Calculated properties

B2 Co9 Si4 (I-42m) | r²SCAN | hull distance 0.0 meV/atom | atomisation energy per atom 5.25 eV per atom | density of states at the Fermi level 0.28 per eV per atom | bare Sommerfeld coefficient 9.8 mJ/(mol K²) | mass density 7.39 g/cm³
MnGe2F6 (P21/c) | r²SCAN+U | constant-volume heat capacity (Cv, 50 K) 61.2 J/(mol K) | constant-volume heat capacity (Cv, 100 K) 113.4 J/(mol K) | constant-volume heat capacity (Cv, 200 K) 171.9 J/(mol K) | constant-volume heat capacity (Cv, 298 K) 195.3 J/(mol K) | constant-volume heat capacity (Cv, 600 K) 216.0 J/(mol K) | constant-volume heat capacity (Cv, 1000 K) 221.4 J/(mol K)
Sn3SiO8 (Immm) | r²SCAN, quasi-harmonic to first order, at constant pressure, with the electrons' part, if any | heat capacity at constant pressure at 300 K (r2SCAN) 214 J/(mol K)
Al1 Ti5 Zn4 (P4/mmm) | r²SCAN | hull distance 1 meV/atom | atomisation energy per atom 3.59 eV per atom | density of states at the Fermi level 0.48 per eV per atom | bare Sommerfeld coefficient 11.2 mJ/(mol K²) | mass density 5.65 g/cm³
NbMnGaC (P-6m2) | PBEsol+DMFT | electronic specific heat coefficient 23.276 mJ/(mol K²)
Al1 Au2 Cu3 (Cmmm) | r²SCAN | hull distance 52 meV/atom | atomisation energy per atom 3.82 eV per atom | density of states at the Fermi level 0.29 per eV per atom | bare Sommerfeld coefficient 4.02 mJ/(mol K²) | mass density 12.07 g/cm³ | formation energy with SOC -0.142 eV per atom
Sc2Rh6B (Fm-3m), (111) surface, 4.6 Å film | PBEsol+DMFT | electronic specific heat coefficient 34.020 mJ/(mol K²)
SrRh2Ga2 (I4/mmm) | r²SCAN | hull distance 0.0 meV/atom | atomisation energy per atom 4.43 eV per atom | density of states at the Fermi level 0.26 per eV per atom | bare Sommerfeld coefficient 3.05 mJ/(mol K²) | mass density 7.47 g/cm³
Mo1 Ru1 Ti2 (P4/mmm) | r²SCAN | hull distance 61 meV/atom | atomisation energy per atom 5.76 eV per atom | density of states at the Fermi level 0.73 per eV per atom | bare Sommerfeld coefficient 6.84 mJ/(mol K²) | mass density 8.08 g/cm³
Ir2 La1 Ti1 Zr1 (I-4m2) | r²SCAN | hull distance 23 meV/atom | atomisation energy per atom 6.55 eV per atom | density of states at the Fermi level 0.80 per eV per atom | bare Sommerfeld coefficient 9.40 mJ/(mol K²) | mass density 10.25 g/cm³ | formation energy with SOC -0.839 eV per atom
Nb3 W1 (Fm-3m) | r²SCAN | hull distance 9 meV/atom | atomisation energy per atom 6.84 eV per atom | density of states at the Fermi level 1.06 per eV per atom | bare Sommerfeld coefficient 9.96 mJ/(mol K²) | mass density 11.07 g/cm³ | formation energy with SOC -0.013 eV per atom
Al2 Mn1 Pd8 (C2/m) | r²SCAN | hull distance 24 meV/atom | atomisation energy per atom 4.50 eV per atom | density of states at the Fermi level 0.38 per eV per atom | bare Sommerfeld coefficient 9.8 mJ/(mol K²) | mass density 9.88 g/cm³
Li4NiCuGa2 (P-4m2) | r²SCAN | hull distance 10 meV/atom | atomisation energy per atom 2.82 eV per atom | density of states at the Fermi level 0.35 per eV per atom | bare Sommerfeld coefficient 6.64 mJ/(mol K²) | mass density 4.69 g/cm³
Ni4 Ti1 Zn1 (F-43m) | r²SCAN | hull distance 101 meV/atom | atomisation energy per atom 4.42 eV per atom | density of states at the Fermi level 0.67 per eV per atom | bare Sommerfeld coefficient 9.42 mJ/(mol K²) | mass density 8.13 g/cm³
Al1 Ni6 Ti5 (Immm) | r²SCAN | hull distance 49 meV/atom | atomisation energy per atom 5.01 eV per atom | density of states at the Fermi level 0.74 per eV per atom | bare Sommerfeld coefficient 20.9 mJ/(mol K²) | mass density 6.56 g/cm³
Mo1 Te4 Ti4 (I4/m) | r²SCAN | hull distance 0.0 meV/atom | atomisation energy per atom 4.46 eV per atom | density of states at the Fermi level 0.23 per eV per atom | bare Sommerfeld coefficient 4.77 mJ/(mol K²) | mass density 6.40 g/cm³ | formation energy with SOC -0.733 eV per atom
alpha-MgH2 (P4_2/mnm), pressure: 3 GPa | r²SCAN | lowest ω_opt(Γ) (< 0 if imaginary) 204.2 1/cm | linear thermal expansion coefficient parallel to the c axis at 300 K 5.998 ppm/K | Cp (300 K) 33.48 J/(mol K) | standard entropy at 298.15 K 29.016 J/(mol K); vs experiment: MgH2 (P42/mnm) at ambient pressure: heat capacity 35.4 J/(mol K) (298.15 K, evaluated compilation), standard entropy 31.1 J/(mol K) (single crystal, 298 K)
ordered CuS0.5Te0.5 (I-42d) | PBEsol+DMFT | electronic specific heat coefficient 2.864 mJ/(mol K²)
Li1 O4 P1 V1 (Cmcm) | r²SCAN+U | S_vib(50 K) 2.8 J/(mol K) | S_vib(100 K) 18.2 J/(mol K) | S_vib(200 K) 60.9 J/(mol K) | S_vib(298 K) 101.5 J/(mol K) | S_vib(600 K) 196.7 J/(mol K) | S_vib(1000 K) 277.9 J/(mol K)
Al1 B6 Ta2 (P6/mmm) | r²SCAN | hull distance 110 meV/atom | atomisation energy per atom 6.73 eV per atom | density of states at the Fermi level 0.22 per eV per atom | bare Sommerfeld coefficient 4.68 mJ/(mol K²) | mass density 9.44 g/cm³ | formation energy with SOC -0.436 eV per atom
Pd2 Y7 Zn1 (P4/mbm) | r²SCAN | hull distance 6 meV/atom | atomisation energy per atom 4.31 eV per atom | density of states at the Fermi level 1.15 per eV per atom | bare Sommerfeld coefficient 27.0 mJ/(mol K²) | mass density 5.56 g/cm³
Au2 Ba1 P4 (Fddd) | r²SCAN | S_vib(50 K) 46.9 J/(mol K) | S_vib(100 K) 104.3 J/(mol K) | S_vib(200 K) 187.6 J/(mol K) | S_vib(298 K) 247.1 J/(mol K) | S_vib(600 K) 361.9 J/(mol K) | S_vib(1000 K) 449.4 J/(mol K)
Ag1 Hf1 In1 Mg1 (P4mm) | r²SCAN | hull distance 97 meV/atom | atomisation energy per atom 3.47 eV per atom | density of states at the Fermi level 0.50 per eV per atom | bare Sommerfeld coefficient 4.72 mJ/(mol K²) | mass density 8.77 g/cm³ | formation energy with SOC -0.138 eV per atom
C1 Co1 Nb3 (Cmcm) | r²SCAN | hull distance 49 meV/atom | atomisation energy per atom 6.68 eV per atom | density of states at the Fermi level 0.65 per eV per atom | bare Sommerfeld coefficient 7.65 mJ/(mol K²) | mass density 8.16 g/cm³